Computed values

Q: What does B3LYP give for chromium germanium carbide MAX phase (P6$_{3}$/mmc)?
A: The elastic stiffness constant C$_{33}$ is 232 GPa, the elastic stiffness constant C$_{44}$ is 84.0 GPa and the elastic stiffness constant C$_{66}$ is 78.3 GPa.

Task: estimate the r2SCAN result for RhMgTeO$_{6}$ (P-31c).
Answer: site-resolved magnetic moment (Rh) 0.45 μ_B and site-resolved magnetic moment (O) 0.07 μ_B

Task: estimate the PBEsol result for Ir$_{4}$MnNd$_{2}$As$_{3}$ (P-4m2).
Answer: magnetic moment 0.87 μB/atom

Q: What does r2SCAN+U+rVV10 give for MnTlNa$_{2}$Cl$_{6}$ (R3)?
A: The electron effective mass m$_{n}$* (density of states) is 1.8 m0, the conduction band effective density of states N$_{c}$ at 300 K is 6.2e+19 cm^-3, the CB1–CB2 separation within the CBM spin channel is 0.03 eV, the hole effective mass is 5.4 m0, the effective hole mass for density of states calculations is 4.5 m0 and the effective DOS N$_{v}$ (T = 300 K) is 2.4e+20 cm^-3.

Task: estimate the r2SCAN result for SnRh$_{2}$ (Pnma).
Answer: N(E$_{F}$) including spin-orbit coupling 0.58 per eV per atom

Task: estimate the PBEsol+DMFT result for NiCoRu$_{2}$ (P-6m2).
Answer: highest long-lived on-site d-electron moment in the paramagnetic (PM) phase 0.479 μ_B and max. d-shell μ$_{inst}$ 1.604 μ_B

Q: What does r2SCAN+rVV10 and r2SCAN give for AgGaGeSe4 (I-4)?
A: The maximum squared thickness-shear coupling factor is 0.7 %, the maximum effective transverse piezoelectric coefficient e$_{31}$,f is 0.14 C/m2 and the energy harvesting figure of merit in the optimum orientation is 0.21 GPa.

Task: estimate the BEEF-vdW result for In$_{2}$Mg$_{2}$Sr (I4/mmm).
Answer: volume per atom 29.7 A^3/atom

Task: estimate the HSE06 result for a (001) slab of barium titanate (BaTiO$_{3}$) (C222$_{1}$) (outermost layer BaO$_{2}$ (out of BaO$_{3}$), subsurface Ti, from the bulk band edges).
Answer: surface EA 1.85 eV
Experiment gives BaTiO3 (P4mm) a surface electron affinity of 3.82 eV.

Task: estimate the HSE03 result for LiCaN (P42/mmc).
Answer: computed energy gap 1.86 eV

Task: estimate the r2SCAN result for B$_{6}$C (R-3m).
Answer: ⟨q$_{Bader}$⟩(B) 0.30 e and ⟨q$_{Bader}$⟩(C) -1.79 e

Q: What does r2SCAN+rVV10 give for C$_{8}$H$_{34}$Al$_{2}$N$_{6}$O$_{16}$P$_{4}$ (P-1)?
A: The single-crystal elastic constant C45 is -0.9 GPa, the single-crystal elastic constant C46 is -3.0 GPa and the single-crystal elastic constant C56 is 0.2 GPa.

Task: estimate the r2SCAN+rVV10 result for Au(111) on a NaMgAs(001) substrate, fit 2 (remark: this method failed a lab check: work of separation).
Answer: work of separation 0.790 J/m2

Q: What does r2SCAN give for CaCu5-type Cu$_{5}$Sr (P6/mmm)?
A: The 1D u$_{rms}$(Sr) at 298 K is 0.098 angstrom and the 1D u$_{rms}$(Cu) at 298 K is 0.095 angstrom.

Q: What does PBEsol give for Si$_{3}$Ge$_{5}$ (R3m)?
A: The minimum optical phonon frequency ω$_{min}$ at the Γ point (imaginary modes negative) is 53.73 cm⁻¹, the orientation-averaged phonon thermal conductivity at 300 K is 33.71 W/m·K, the in-plane (⊥ c) lattice thermal conductivity at 300 K is 39.26 W/m·K and the lattice thermal conductivity (κ$_{xx}$ + κ$_{yy}$ + κ$_{zz}$)/3 at 300 K with one isotope per element is 37.32 W/m·K.

Task: estimate the r2SCAN result for a neutral Ge vacancy in kesterite Ag2ZnGeS4 (I-4) (Ge-rich).
Answer: change in total magnetic moment 0.0 μ_B

Task: estimate the r2SCAN result for Al$_{3}$As$_{2}$Sb (I-4m2) (remark: without LO-TO splitting).
Answer: highest Γ-point phonon frequency 375 cm⁻¹

Q: What does LDA give for WIn$_{2}$O$_{6}$ (P-31m)?
A: The formation energy from the elements is -2.12 eV atom⁻¹.

Q: What does HSE06 give for the C$_{\mathrm{Ga}}$-Sn$_{\mathrm{Ga}}$ complex in gallium nitride (GaN) (remark: shallow levels aren't counted)?
A: The most positive stable charge state is 2 e and the lowest stable charge state q$_{min}$ is 0 e.

Task: estimate the r2SCAN+rVV10 result for BiCa$_{2}$S (R-3m).
Answer: partial DOS of Ca 3d states at E$_{F}$ per eV and Ca atom 0.16, partial DOS of Bi 6s states at E$_{F}$ per eV and Bi atom 0.006, partial DOS of Bi 6p states at E$_{F}$ per eV and Bi atom 1.01 and partial DOS of S 3p states at E$_{F}$ per eV and S atom 0.008

Task: estimate the LDA result for CaSi$_{2}$O$_{5}$ (P-1) (remark: doubtful: it includes the strain energy of another functional's geometry).
Answer: formation energy from the elements -3.31 eV atom⁻¹
In experiments on it, the formation enthalpy is -3.217 eV per atom (by high-temperature oxide melt calorimetry).

Task: estimate the r2SCAN+rVV10 result for lead iodate (Pb(IO$_{3}$)$_{2}$) (Pbcn).
Answer: 1D u$_{rms}$(Pb) at 298 K 0.114 angstrom, 1D u$_{rms}$(I) at 298 K 0.087 angstrom and 1D u$_{rms}$(O) at 298 K 0.117 angstrom

Task: estimate the LAK result for Ge$_{2}$Cd$_{2}$SeTe$_{3}$ (P3m1).
Answer: computed energy gap 0.00 eV

Q: What does r2SCAN+SOC give for hole carriers in gallium tantalate (GaTaO$_{4}$) (I4$_{1}$md)?
A: The maximum S²σ/τ at 300 K is 5.7 ×10¹⁰ W/(m K² s), the maximum S²σ/τ at 600 K is 15 ×10¹⁰ W/(m K² s) and the maximum S²σ/τ at 900 K is 25 ×10¹⁰ W/(m K² s).